Computed values

compound	space group	system	theory	remark	result	experiment
intermetallic Zr3Ru4In	R-3m, rhombohedral	(10-11)-oriented surface, a half-occupied layer of In termination above Ru	r²SCAN	-	scalar surface stress ½ Tr f (positive if tensile) 2.1 N/m	-
BiInTe2 (bismuth indium telluride)	R-3m, rhombohedral	-	PBEsol	-	ΔE_f -0.24 eV atom⁻¹	-
CaLu2S4 (calcium lutetium sulfide)	Pnma, orthorhombic	-	r²SCAN	-	average Bader volume of Ca 13.4 Å^3; average Bader volume of Lu 13.8 Å^3; average Bader volume of S 29.2 Å^3	-
Fr2PoBr4Cl2	I4/mmm, tetragonal	-	r2SCAN shifted to the HSE06 gap+SOC	-	n_o(589 nm) 2.42; refractive index n_c at 589 nm 2.14	-
K2Mg2Nb4O13 (potassium magnesium niobium oxide)	C2/m, monoclinic	-	r²SCAN	-	magnitude of the Mg quadrupole coupling constant 5.28 MHz; max. NQR freq. (Mg) 1.46 MHz	-
CaCrF6 (calcium chromium fluoride)	R-3, rhombohedral	-	r2SCAN+U	-	electron occupation of the 3d subshell per chromium atom 3.6; DOS-weighted average of E − E_VBM over occupied Cr 3d states -3.29 eV; electron occupation of the 2p subshell per fluorine atom 5.6; DOS-weighted average of E − E_VBM over occupied F 2p states -2.93 eV	-
K2CuNbS4 (potassium copper niobium sulfide)	Fddd, orthorhombic	-	HSEsol	-	calculated VBM–CBM gap 3.02 eV	-
TaNbPdTe6 (tantalum niobium palladium telluride)	Cm, monoclinic	-	r²SCAN	-	density of states N(E) averaged over approximately E_F ± 0.2 eV 0.272 states/eV per atom	-
BaIr3Si2 (barium iridium silicide)	P6/mmm, hexagonal	-	r²SCAN	-	electronic DOS at the Fermi energy 0.29 per eV per atom	-
KIrF6	R-3	-	r²SCAN	-	electron effective mass m_n* (density of states) 26 m0; effective density of states in the conduction band at 300 K 3.4e+21 cm⁻³; E(next same-spin CB) − E(lowest CB) 0.00 eV; density of states effective mass of holes 29 m0; valence band effective density of states N_v at 300 K 4e+21 cm⁻³; splitting between the top valence band and the next same-spin band 0.48 eV	-
SrCl2(110)/ZnAl2S4(110)	-	-	r2SCAN+rVV10 with HSE06 band edges	-	valence band lineup (film measured from the substrate) -1.39 eV; conduction band lineup (film measured from the substrate) 1.85 eV	-
NaLiSnWN4	I-4	-	HSE06	-	calculated VBM–CBM gap 1.63 eV	-
Y2ScZn2	P4/mbm	-	r²SCAN	-	largest magnetic moment from the spin density integrated over an atomic sphere 0.26 μB	-
K2Hg3Ge2S8	C2	-	r2SCAN+SOC	-	900 K intrinsic carrier concentration 9.9e+14 cm⁻³	-
LaCuAs2 (lanthanum copper arsenide)	R-3m, rhombohedral	on the lattice of LaIrAs2	r²SCAN	-	density of states N(E) averaged over approximately E_F ± 0.2 eV 0.959 states/eV per atom; average Fermi velocity 4.470 10⁵ m/s; polarization-averaged intraband plasma energy 5.397 eV; ω_p (basal plane) 5.665 eV; c-axis Drude plasma frequency 4.816 eV; orientationally averaged ρλ figure of merit 8.644 10⁻¹⁶ Ω m²	-
LiNpSb2O8	Cmmm, orthorhombic	-	r2SCAN+U	-	magnitude of the Sb quadrupole coupling constant 90.4 MHz; max. NQR freq. (Sb) 25.8 MHz	-
NdAuSn	P63/mmc	-	r²SCAN	-	electron occupation of the 5p subshell per tin atom 3.2; centre of gravity of the occupied Sn 5p states with respect to the Fermi energy -2.63 eV	-
NiPdTe4 (nickel palladium telluride)	P2/m, monoclinic	-	r2SCAN+rVV10	-	layer-to-layer distance in the crystal 5.21 Å; nearest atom-pair distance across the interlayer gap 3.38 Å	-
Sc6MnZnN2 (scandium manganese zinc nitride)	R32, rhombohedral	-	AM05	doubtful: it includes the strain energy of another functional's geometry	ΔE_f -0.91 eV atom⁻¹	-
intermetallic ScMn6Al6	Imm2, orthorhombic	-	r²SCAN	-	ρλ along the worst axis 42.6 ×10⁻¹⁶ Ω m²	-
CaTi2O4-type iron chromite	-	neutral chromium antisite on the iron site, 42-atom cell	HSEsol	doubtful	calculated widest band gap in the vicinity of the Fermi level 2.474 eV	undoped FeCr2O4 (Fddd): band gap 2.5 eV (single crystal, 10 K, optical conductivity onset from reflectivity)
Rb2PbBr6 (rubidium lead bromide)	Fm-3m, cubic	-	r2SCAN+rVV10	-	calculated spin-orbit-corrected direct band-gap energy 0.33 eV	-
intermetallic Ag3ZnIn	P2_13, cubic	-	r²SCAN	-	shear elastic modulus 17 GPa; elastic modulus (E) 48 GPa	-
AgAuF6 (silver gold fluoride)	P312, trigonal	-	r²SCAN	signs depend on the cell's orientation	piezoelectric stress coefficient e14 0.14 C/m2; piezoelectric stress coefficient e22 -0.08 C/m2	-
L12 PtNi3	Pm-3m, cubic	+2% biaxial strain in the (110) plane	MEAM (force field)	-	lowest optical-branch frequency at the BZ center (negative for an imaginary mode) 149.9 1/cm	-
LiYI4 (lithium yttrium iodide)	C2/m, monoclinic	-	r2SCAN+rVV10	-	nearest-neighbour Li–I distance 2.98 Å; nearest-neighbour Y–I distance 2.98 Å	-
Sc6SbP2Se3	C2/m	-	r²SCAN	-	real permittivity ε′ at 633 nm 5.1; imaginary part of the dielectric function at 633 nm 7.0	-
C6H18N2O10Te2V2	P21/c	-	r2SCAN+U+rVV10	-	electron occupation of the 2p subshell per nitrogen atom 3.0; DOS-weighted average of E − E_VBM over occupied N 2p states -6.63 eV; electron occupation of the 1s subshell per hydrogen atom 0.6; DOS-weighted average of E − E_VBM over occupied H 1s states -5.23 eV; electron occupation of the 3d subshell per vanadium atom 2.9; DOS-weighted average of E − E_VBM over occupied V 3d states -2.82 eV	-
K2SnF6·H2O	Fddd, orthorhombic	-	r²SCAN	-	electronic band gap at the r2SCAN level without SOC 5.18 eV	-
Ag3TaTe4 (silver tantalum telluride)	P-43m, cubic	temperature: 300	r2SCAN+rVV10	-	largest principal value of the r2SCAN BTE lattice thermal conductivity tensor at 300 K 2.17 W m-1 K-1; average LTC at 300 K excluding isotope scattering, from r2SCAN Boltzmann transport calculations 2.18 W m-1 K-1; r2SCAN BTE 4ph share of heat-carrying phonon scattering at T = 300 K 35.0 %; phonon mean free path at 50% cumulative lattice thermal conductivity at 300 K (BTE, r2SCAN) 85.9 nm; lattice thermal conductivity κ_a at 300 K from r2SCAN BTE calculations 2.17 W m-1 K-1; r2SCAN lattice thermal conductivity κ_L in the b direction at 300 K from the phonon Boltzmann equation 2.17 W m-1 K-1	-
CoMnO3(OH)	Pc, monoclinic	-	r2SCAN+rVV10	-	shear elastic modulus 148 GPa; elastic modulus (E) 362 GPa	-
BeCN2	I-4m2, tetragonal	p-type carriers	r2SCAN+SOC	-	absolute Seebeck coefficient S(T = 900 K) at doping level N = 1e+18 cm⁻³ 747 μV K⁻¹; absolute Seebeck coefficient S(T = 900 K) at doping level N = 1e+19 cm⁻³ 549 μV K⁻¹; absolute Seebeck coefficient S(T = 900 K) at doping level N = 1e+20 cm⁻³ 351 μV K⁻¹; absolute Seebeck coefficient S(T = 900 K) at doping level N = 1e+21 cm⁻³ 165 μV K⁻¹	-